{"compound": "CaPd(BO3)2", "space_group": "R-3, no. 148", "method": "r2SCAN", "Fröhlich α (electrons)": 2.81, "polaron binding energy E_pol (electron) [meV]": 186, "effective mass of the electron polaron [m0]": 6.2, "hole Fröhlich coupling constant": 2.22, "E_bind of the hole polaron [meV]": 147, "m* (hole polaron) [m0]": 3.5}
{"compound": "CoZr6N4", "space_group": "Cmcm, no. 63", "method": "r2SCAN", "atomic volume [Å³ per atom]": 13.9}
{"compound": "Ba2YCr3O7", "space_group": "Pmmm, no. 47", "system": "at a temperature of 600 K", "method": "r2SCAN+U", "phononic part of the thermal conductivity [W/(m·K)]": 3.0, "isotope-pure lattice thermal conductivity (LTC) [W/(m·K)]": 3.0, "polycrystalline lattice thermal conductivity (100 nm grain size) [W/(m·K)]": 2.6, "phonon thermal diffusivity Dph [mm²/s]": 1.0, "CV [MJ/(m³ K)]": 2.91, "anharmonic linewidth/frequency (heat-capacity-weighted, %)": 4.5}
{"compound": "Hf2ZrNi4Bi4", "space_group": "I-42m", "method": "r2SCAN", "remark": "signs depend on the cell's orientation", "piezoelectric modulus d14 [pC/N]": -2.3, "piezoelectric modulus d36 [pC/N]": -1.6}
{"compound": "Ge3P5", "space_group": "C2/m, no. 12", "system": "temperature: 300", "method": "Boltzmann equation in the hybrid HSE06", "mean phonon thermal conductivity at 300 K from Boltzmann transport with the HSE06 hybrid functional [W/(m·K)]": 21.62, "lowest principal lattice thermal conductivity (LTC) at 300 K from an HSE06 phonon BTE calculation [W/(m·K)]": 3.12, "lattice thermal conductivity anisotropy ratio κ_max/κ_min at 300 K (BTE, HSE06)": 15.53, "average fractional linewidth Γ/ω at T = 300 K from the HSE06 phonon BTE [%]": 0.37, "fractional contribution of the wave-like channel to κph at T = 300 K (BTE, HSE06 force constants) [%]": 0.32}
{"compound": "TiMnSb", "space_group": "Pnma, no. 62", "method": "r2SCAN with spin–orbit coupling", "orbital moment of Ti for a-axis magnetisation [Bohr magnetons]": -0.023}
{"compound": "Cu3Ge (copper germanide)", "space_group": "P63/mmc, no. 194", "method": "LDA", "electronic density of states near the Fermi level (within about 0.2 eV) [states/eV per atom]": 0.263}
{"compound": "ZrAl2Si", "space_group": "Cmcm, no. 63", "method": "r2SCAN", "unscreened intraband plasma energy [eV]": 3.54, "smallest principal value of unscreened ħω_p [eV]": 3.09, "energy of the lowest-lying plasmon [eV]": 16.98, "solar absorptance at zero transmittance [%]": 38, "daylight transmission at 10 nm thickness [%]": 11, "hyperbolic bandwidth [eV]": 0.00}
{"compound": "In12Sn3Sb", "space_group": "P4/mmm, no. 123", "method": "r2SCAN", "plasma frequency ωp [eV]": 7.76, "rms Fermi velocity ⟨v_F²⟩^(1/2) [×10⁵ m/s]": 11.6, "product of electrical resistivity ρ and carrier mean free path λ [×10⁻¹⁶ Ω m²]": 9.97, "lowest plasma frequency ωp [eV]": 6.21, "Drude plasma energy (maximum over directions) [eV]": 8.43, "ρ0λ along the best axis [×10⁻¹⁶ Ω m²]": 8.60}
{"compound": "Sr2ScSbO6", "space_group": "P21/c", "system": "at 600 K", "method": "r2SCAN", "phononic part of the thermal conductivity [W/(m·K)]": 2.0, "isotope-pure lattice thermal conductivity (LTC) [W/(m·K)]": 2.0, "polycrystalline lattice thermal conductivity (100 nm grain size) [W/(m·K)]": 1.8, "phonon thermal diffusivity Dph [mm²/s]": 0.68, "CV [MJ/(m³ K)]": 2.98, "anharmonic linewidth/frequency (heat-capacity-weighted, %)": 5.6}
{"compound": "La3MgCu2", "space_group": "P4/mmm", "method": "r2SCAN", "lightness in the CIE L*a*b* color space": 79, "color coordinate a*": 2, "b*": -1, "CIE 1976 a,b chroma": 2}
{"compound": "La4HfN5", "space_group": "I4", "method": "r2SCAN, from the optical spectrum", "plasma frequency of the Drude term [eV]": 2.74}
{"compound": "MgFeGe", "space_group": "P4/nmm", "method": "r2SCAN", "ρ × λ (worst axis) [×10⁻¹⁶ Ω m²]": 27.4, "degree of spin polarization of the current [%]": 68}
{"compound": "Ca2Ni3", "space_group": "Immm", "method": "r2SCAN", "ε′(633 nm)": -1.2, "imaginary part of the dielectric constant at a wavelength of 633 nm": 16}
{"compound": "SrO2 (strontium peroxide)", "space_group": "I4/mmm, no. 139", "method": "GW (G₀W₀@r2SCAN)", "calculated Eg [eV]": 5.92}
{"compound": "SrPb3Se4", "space_group": "Pm-3m, no. 221", "method": "G₀W₀@r2SCAN (with r2SCAN's spin-orbit coupling added)", "calculated lowest direct energy gap at the G0W0 level including spin–orbit interaction [eV]": 0.52, "calculated offset of the smallest direct gap above the band gap in G0W0 with SOC [eV]": 0.00}
{"compound": "Hf2CSb", "space_group": "R-3m", "system": "on the lattice of Ti2CSb", "method": "r2SCAN", "ab-plane electron-phonon resistivity at 300 K [uOhm cm]": 19.13, "phonon-limited electrical resistivity ρc at 300 K [uOhm cm]": 44.65, "λep": 0.643, "300 K electron mean free path [nm]": 4.699}
{"compound": "Y2AgGa2", "space_group": "P4/mbm, no. 127", "method": "r2SCAN", "400–700 nm absorption cross section per volume of a sphere in water in the small-particle limit [μm²/μm³]": 21, "700–1350 nm absorption cross section per volume of a sphere in water in the small-particle limit [μm²/μm³]": 6.2}
{"compound": "La2IrPt3Si4", "space_group": "P-4m2, no. 115", "method": "r2SCAN", "D(EF) [per eV per atom]": 0.55}
{"compound": "PbSn2Be2Te5", "space_group": "I4mm", "method": "r2SCAN", "remark": "doubtful: the gap is so narrow that the bands may be crossed or inverted", "calculated Eg [eV]": 0.11}
{"compound": "K2Zn3SnP4", "space_group": "Cm, no. 8", "method": "r2SCAN", "tin 5p occupation number per atom": 2.3, "phosphorus 3p occupation number per atom": 4.4, "normalized first moment of the occupied P 3p projected density of states about the VBM [eV]": -2.61}
{"compound": "SrNpBr6", "space_group": "R-3, no. 148", "method": "r2SCAN+rVV10", "E above hull [meV atom⁻¹]": 5, "cohesive energy [eV atom⁻¹]": 3.87, "ρ_calc [g/cm3]": 4.78, "SOC-corrected formation energy [eV atom⁻¹]": -1.898}
{"compound": "Rb3Sm3ZrSe8", "space_group": "R-3m, no. 166", "method": "r2SCAN+rVV10", "atomic volume [Å³ per atom]": 32.2}
{"compound": "Bi7Fe3Ti3O21", "space_group": "Cm", "method": "r2SCAN+U", "calculated Eg [eV]": 2.39}
{"compound": "ScGe/CdS (000-1) interface", "method": "r2SCAN", "interface energy per unit area [J/m2]": -1.40}
{"compound": "BaV2O5(SeO3)", "space_group": "Pnma, no. 62", "method": "B3LYP", "calculated minimum direct band gap [eV]": 3.62, "experiment": "band gap = 2.13 eV (powder, UV-vis diffuse reflectance)"}
{"compound": "Ca4AuSn3", "space_group": "P4/mmm, no. 123", "method": "r2SCAN", "wavelength at the reflectance minimum [nm]": 450, "minimum reflectance of the dip [%]": 39}
{"compound": "AmOAt", "space_group": "P4/nmm", "method": "r2SCAN+rVV10", "magnetization [T]": 0.90, "spin polarization at the Fermi level [%]": 100}
{"compound": "η-AuSn4", "space_group": "Ccce, no. 68", "system": "(010) biaxial strain, ε = +1.6%", "method": "HISS+SOC", "calculated Eg [eV]": 0.00}
{"compound": "Li4CdN2", "space_group": "C2/m, no. 12", "system": "(0001) biaxial strain, ε = +1.2%", "method": "HSE06+BSE", "binding energy of the lowest zero-momentum exciton [eV]": 0.277}
{"compound": "AgSn2(PO4)3", "space_group": "R-3c, no. 167", "method": "r2SCAN", "remark": "has imaginary modes; without LO-TO splitting", "highest-frequency Γ mode without LO–TO splitting [cm-1]": 1217}
{"compound": "Rh4IrPt4", "space_group": "I4/mmm", "method": "r2SCAN", "average Bader volume per Rh atom [Å^3]": 13.4, "average Bader volume per Ir atom [Å^3]": 15.0, "average Bader volume per Pt atom [Å^3]": 15.3}